Experimental results

Experiment gives MgTl2H12Se2O14 (P21/c, Z = 2, 295 K, diffraction) a volume of the conventional unit cell of 721.9 Å³.

Experiment gives SiO2 (low quartz (α quartz), P3121, 9 atoms per cell) a volume of the conventional unit cell of 113 Å³.

Experiment gives NpO2 (fluorite, Fm-3m, 12 atoms per cell, 298 K) a volume of the conventional unit cell of 160.1 Å³.

Experiments find that Na2UMo2O10 (P212121, Z = 4, diffraction) has a volume of the conventional unit cell of 983.5 Å³.